Computed values

AgAlSiSe$_4$ in No. 82, Se vacancy, in the growth that favours it most by r²SCAN+rVV10 with HSE06 band edges => defect formation energy of the +2 charge state for E$_F$ at the valence band edge 0.85 eV, defect formation energy of the +1 charge state for E$_F$ at the valence band edge 1.83 eV, defect formation energy of the 0 charge state for E$_F$ at the valence band edge 1.73 eV, defect formation energy of the -1 charge state for E$_F$ at the valence band edge 3.55 eV, defect formation energy of the -2 charge state for E$_F$ at the valence band edge 6.05 eV
molybdenum tetrafluoride oxide (MoOF$_4$) in No. 14 by r²SCAN+rVV10 => volume 14.0 Å³/atom; vs lab value: volume = 15.25 Å³/atom (diffraction)
La$_5$Ir$_2$Sn$_2$ in No. 64 by r2SCAN meta-GGA => electric field gradient V$_{zz}$ at Sn 27.1 ×10²¹ V/m², (V$_{xx}$ − V$_{yy}$)/V$_{zz}$ at the Sn site 0.19
ZnPtTeO$_6$ in No. 163 by r2SCAN meta-GGA => 298 K rms displacement ⟨u_c²⟩^(1/2) of oxygen atoms 0.078 Å, root mean square atomic displacement (O, ⊥ c, 298 K) 0.072 Å
LaMgCuP$_2$ in No. 156 by HSE06+SOC => intrinsic carrier concentration at 600 K 4e+15 cm⁻³, intrinsic carrier concentration at 900 K 2.4e+17 cm⁻³
Mg$_3$HfCu$_8$ in No. 156 by r2SCAN meta-GGA => volume 14.1 Å³/atom
Cs$_3$ReO$_5$ in No. 63 by r2SCAN meta-GGA => highest LO frequency of the IR-active modes 877 1/cm
calcium selenogallate (CaGa$_2$Se$_4$) in No. 97, Ga self-interstitial by r²SCAN+rVV10 with HSE06 band edges => zero-phonon line (ZPL) for electron capture at q = +2 2.46 eV, reorganisation energy λ for electron capture by a centre of charge +2 0.53 eV, average phonon energy ⟨ħω⟩ for electron trapping at a defect of charge +2 17 meV, Huang–Rhys factor (lower bound) for electron capture in the +2 charge state 31.7, classical electron capture barrier for charge state +2 1.76 eV, PL peak position for radiative electron capture by the +2 charge state 1.93 eV